Simulation summary

Within r²SCAN with HSE06 band edges, Li on Ca's site in CaAg2O4 (I41/a) (in equilibrium with the phases into which the crystal would decompose) (remark: further charges may be stable) is found to have a defect formation energy at the valence band maximum (q = 0) of 3.44 eV and a defect formation energy at the valence band maximum (q = -1) of 3.99 eV.

Within r²SCAN+rVV10 with HSE06 band edges, Fm-3m Rh(110) on Cmcm InBr(110) (remark: this method failed a lab check: a barrier's change between two metals on one substrate) is found to have a Schottky barrier to the conduction band of 0.793 eV and a Schottky barrier to the valence band of 0.513 eV.

HfNiN2 (I4_1/amd, #141) was studied in GGA-PBEsol (remark: not the ground state; doubtful), where its lowest optical phonon frequency at Γ (imaginary shown as negative) equals 105.8 cm^-1.

Within r²SCAN, Pd2MnO6 (Pnnm, #58) is found to have a Weiss constant θ of -9.6 K.

Within PBEsol+DMFT, the (10-10) surface of Sc2MnRh3 (P-3m1) (11.5 Å film) is found to have a maximum PM-phase persistent d-shell moment of 3.953 Bohr magnetons and a largest instantaneous d-electron local moment of 4.054 Bohr magnetons.

Tellurium dissolved at low concentration in bcc niobium metal was studied in r²SCAN (remark: it replaces Nb), where its ΔH_sol (elemental solute reference) equals -0.69 eV, its ΔH_sol at saturation equals 0.34 eV, its volume change of the host lattice equals 2.5 Å³ per solute atom and its strongest impurity–vacancy binding energy (vacancy on a neighbouring site) equals 0.69 eV.

Cu6NbVSe8 (P-42m) was studied in r²SCAN, where its average QTAIM charge of Cu equals 0.37 e, its average QTAIM charge of Nb equals 1.54 e, its average QTAIM charge of V equals 1.36 e and its average QTAIM charge of Se equals -0.64 e.

Within HSE06 + SOC, free carriers (electrons) in Ba3BO7P (P6_3mc, #186) is found to have a maximum PF/τ at 300 K of 3.5 ×10¹⁰ W/(m K² s), a maximum PF/τ at 600 K of 8.2 ×10¹⁰ W/(m K² s) and a maximum PF/τ at 900 K of 12 ×10¹⁰ W/(m K² s).

Within r²SCAN, a Ga2Tl2Ti7B8(001) slab (Pm, #6) is found to have a specific surface energy of 0.68 J/m^2.

Within r²SCAN+rVV10, BaSrVS4 (P21/m) is found to have a cell volume per atom of 25.9 A^3/atom.

NbYB4 (P6/mmm, #191) was studied in r²SCAN, where its imaginary dielectric function ε2 (interband only) at 3 eV equals 15 and its imaginary dielectric function ε2 (interband only) at 5 eV equals 10.

In experiments on YAlO3 (Pnma), the refractive index is 1.95 (single crystal, at 370 nm, Ce-activated) and the size of the birefringence is 0.017 (single crystal, at 589 nm). In experiments on YAlO3 (orthorhombic distorted perovskite (Pbnm), Pnma), the electronic permittivity is 3.677 (single crystal, along a, 300 K, spectroscopic ellipsometry). Within r²SCAN, yttrium monoaluminate (R-3c, #167) is found to have an ε_inf of 3.95, a lattice contribution to the permittivity ε_latt of 38.9, a refractive index of 1.99, a Δn of 0.046, a below-gap reflectance of 0.109 and an αe of 5.97 Å³ per formula unit.

MnAl2Cl8 (C2/c) was studied in r²SCAN+U+rVV10, where its cell volume per atom equals 25.5 A^3/atom.

Within r²SCAN with HSE06's shift, a-ITO (In:Sn = 62:38) (remark: a learned potential made the glass) is found to have a refractive index n at λ = 633 nm of 2.124.

Cu4Sc2YGe2Si2 (Immm, #71) was studied in r²SCAN, where its shear modulus μ equals 83.2 GPa, its Young's modulus equals 202 GPa, its ν equals 0.22, its calculated density equals 6.05 g cm⁻³, its bulk modulus B equals 119 GPa and its universal anisotropy index (5G_V/GR + KV/KR − 6) equals 0.09.

AlGa4N4Sb (Imm2, #44) was studied in r²SCAN+SOC, where its electronic DOS in a window of about ±0.4 eV centered on the Fermi energy equals 0.123 states/eV per atom.